We ran r2SCAN+U on Hg2NiO6Po in #148 and found that its N(EF) is 0.020 per eV per atom. When GeO4Tc in #14 is calculated with r²SCAN, the crystal density is 6.34 g/cm^3, the energy above the lowest-energy combination of other phases is 21 meV per atom and the cohesive energy is 5.28 eV per atom. When CrP2O8 in C2/c is calculated with r2SCAN shifted to the HSE06 gap, the RI at 589 nm (along b) is 3.36, the n (λ = 589 nm, E at 38° to c) is 2.05 and the 589 nm refractive index along an indicatrix axis inclined at 21° to a is 2.46. We ran r²SCAN on Al2Ni2Si in #164 and found that its bulk modulus is 164 GPa. When CaCoGa in #129 is calculated with r²SCAN, the max. atomic-sphere spin moment ms is 1.47 Bohr magnetons. When Ag5F in #8 is calculated with r²SCAN, the elastic stiffness C11 is 121 GPa, the elastic stiffness C12 is 74.2 GPa, the elastic stiffness C13 is 82.0 GPa, the elastic stiffness C22 is 138 GPa, the elastic stiffness C23 is 61.7 GPa and the elastic stiffness C33 is 120 GPa. We ran r²SCAN on BiPt2O6 in P-31m and found that its hyperbolic bandwidth is 0.08 eV and its average interband ε₂ between 800 and 2500 nm is 6.7. We ran r²SCAN on AsNbZr in #139 and found that its optical absorption per unit volume of a small spherical particle in water between 400 and 700 nm is 13 μm²/μm³ and its optical absorption per unit volume of a small spherical particle in water between 700 and 1350 nm is 4.6 μm²/μm³. When orthorhombic yttrium manganite is calculated with r2SCAN+U, the Bader partial charge averaged over Y sites is 2.24 e, the Bader partial charge averaged over Mn sites is 1.79 e and the Bader partial charge averaged over O sites is -1.35 e. We ran r²SCAN on L10 IrMn in #123 (+1.5% [001] uniaxial strain) and found that its average lateral strain is -0.499 %. When GeO8P2Pb in #15 (T = 300 K) is calculated with r²SCAN, the intragrain lattice thermal conductivity along a for a grain size of 100 nm is 0.94 W/(m·K), the b-axis lattice thermal conductivity of a single 100 nm grain is 1.9 W/(m·K) and the c-axis lattice thermal conductivity of a single 100 nm grain is 1.4 W/(m·K). When CoNi3H8 in Pm-3m is calculated with r²SCAN, the crystal density is 6.26 g/cm^3, the energy above the lowest-energy combination of other phases is 80 meV per atom, the cohesive energy is 3.04 eV per atom and the density of states at the Fermi energy is 0.16 per eV per atom. We ran r²SCAN on MgCoIrAl in F-43m and found that its nearest-neighbour bond length d(Co–Al) is 2.60 Å, its nearest-neighbour bond length d(Mg–Co) is 2.60 Å and its nearest-neighbour bond length d(Mg–Ir) is 2.60 Å. When rubidium hydrosulfide in #11 ((010)-plane biaxial strain: +1.5%) is calculated with LDA, the strain energy is 0.776 meV per atom and the mean in-plane stress (negative in compression) is 0.344 GPa. We ran r²SCAN on As8O18Th in #15 and found that its E_f is -1.62 eV per atom. We ran r²SCAN on Ca2Cu2SbP in P-6m2 and found that its 3p orbital population per P atom (occupied states) is 4.7 and its P 3p-band center vs. EF (occupied states) is -3.79 eV. We ran GW (G₀W₀@HSE06) on β-mercury sulfide in #216 and found that its calculated electronic band gap is 0.48 eV. Experiment gives HgS (F-43m) an optical gap of 0.54 eV (film, absorption edge from transmission and reflection). We ran r²SCAN on Co12Pt17 in #217 and found that its E_f is -0.08 eV per atom. We ran r²SCAN on AmLi8O6 in #148 and found that its energy above hull (E_hull) is 10 meV per atom, its cohesive energy is 4.32 eV per atom, its crystal density is 4.58 g/cm^3 and its DFT+SOC formation energy is -2.216 eV per atom. We ran r2SCAN+rVV10 on Sb(0001)/NbB(010) and found that its reversible work per unit area to separate the interface into two free surfaces is 2.50 J/m², its min(W_sep, 2γ_metal) is 0.60 J/m², its contact angle (CA) is 0 deg and its film–substrate separation is 1.99 Å. We ran GGA-PBEsol on InPdSrZn2 in #44 and found that its electrical resistivity at 300 K is 19.6 uOhm cm. We ran r2SCAN+rVV10 on SbScSe3 in #160 and found that its m* of holes parallel to the (001) plane is 0.86 m₀ and its hole eff. mass (c direction) is 0.38 m₀. We ran rVV10 on CdF6Tl in #2 (remark: doubtful: it relaxed to a cell whose proportions differ from the given one's by over 8%) and found that its lowest optical-branch frequency at the BZ center (negative for an imaginary mode) is 84.74 cm^-1. When a sheet of AsS2Sb2 is calculated with GGA-PBEsol, the EA is 3.58 eV.